Pd2AsTe [P21/c] | DFT (r2SCAN) | average Pd Bader charge: -0.09 e | average As Bader charge: 0.09 e | average Te Bader charge: 0.09 e
AgGa [P-6m2] | DFT (r2SCAN) | interband ε2 at 0.5 eV: 14 | interband ε2 at 0.75 eV: 44 | interband ε2 at 1 eV: 82 | interband ε2 at 1.25 eV: 61 | interband ε2 at 1.5 eV: 41 | interband ε2 at 2 eV: 19
rhombohedral ordered ScP₀.₅As₀.₅ [R3̄m, rhombohedral], neutral v_As, 28-atom host supercell, chemical potentials taken from the elemental phases | r2SCAN+D3(BJ) | ΔEf: 3.38 eV
orthorhombic K₂NaTlP₂ [Ibam, orthorhombic] | DFT (r2SCAN) | non-SOC r2SCAN band gap: 0.99 eV
KAcCu2H6 [C2/c] | DFT (r2SCAN) | potassium 3p occupation number per atom: 6.0 | DOS-weighted average of E − E_VBM over occupied K 3p states: -14.01 eV | actinium 6d occupation number per atom: 1.9 | DOS-weighted average of E − E_VBM over occupied Ac 6d states: -2.75 eV | actinium 5f occupation number per atom: 0.4 | DOS-weighted average of E − E_VBM over occupied Ac 5f states: -2.54 eV
monoclinic C₅H₉Br₄FeN₂ [P2₁, monoclinic] | r2SCAN+rVV10 | mean atomic volume: 14.5 Å³ per atom; vs experiment: volume 15.59 Å³/atom (298 K, diffraction)
Pb2CuNpO8 [C2/m] | DFT (r2SCAN) | electron DOS effective mass: 1.7 m₀ | CB effective density of states at 300 K: 5.8e+19 cm^-3 | energy separation to the next conduction band of the same spin: 0.47 eV | hole effective mass mp*: 3.3 m₀ | DOS effective mass m*_DOS (holes): 4.8 m₀ | VB effective density of states at 300 K: 2.6e+20 cm^-3
SrYCuFeO5 [P4/nmm] | r2SCAN+U | maximum local moment m_max: 3.67 μB | magnetization: 0.00 T | magnetic energy difference ΔE = E_other − EFM (lowest-energy other order): -13 meV per magnetic atom
BaSr3Bi2O [I4mm] | DFT (r2SCAN) (remark: signs depend on the cell's orientation) | second harmonic generation (SHG) coefficient d31: 16.7 pm/V | second harmonic generation (SHG) coefficient d33: -14.8 pm/V
orthorhombic GeRuSe [Pmn2₁, orthorhombic] | DFT (r2SCAN) | dimensionless Fröhlich coupling strength for electrons: 0.384 | Eb (electron polaron): 12 meV | conduction-band polaron mass: 0.85 m₀ | Frohlich coupling strength for holes: 0.511 | h⁺ polaron binding energy: 15 meV | effective mass of the hole polaron: 1.6 m₀
Ag₂ZnSnS₄ (001) (I4̄2m) on Mg₃P₂ (100) (Ia3̄) | r2SCAN+rVV10 with HSE06 band edges | valence band lineup (film measured from the substrate): -0.13 eV | conduction band lineup (film measured from the substrate): -1.04 eV
tetragonal strontium hafnate (SrHfO₃) [P4/mbm, tetragonal], conduction electrons | r2SCAN+SOC | absolute Seebeck coefficient S(T = 900 K) at doping level N = 1e+18 cm⁻³: -620 μV/K | absolute Seebeck coefficient S(T = 900 K) at doping level N = 1e+19 cm⁻³: -423 μV/K | absolute Seebeck coefficient S(T = 900 K) at doping level N = 1e+20 cm⁻³: -238 μV/K | absolute Seebeck coefficient S(T = 900 K) at doping level N = 1e+21 cm⁻³: -95 μV/K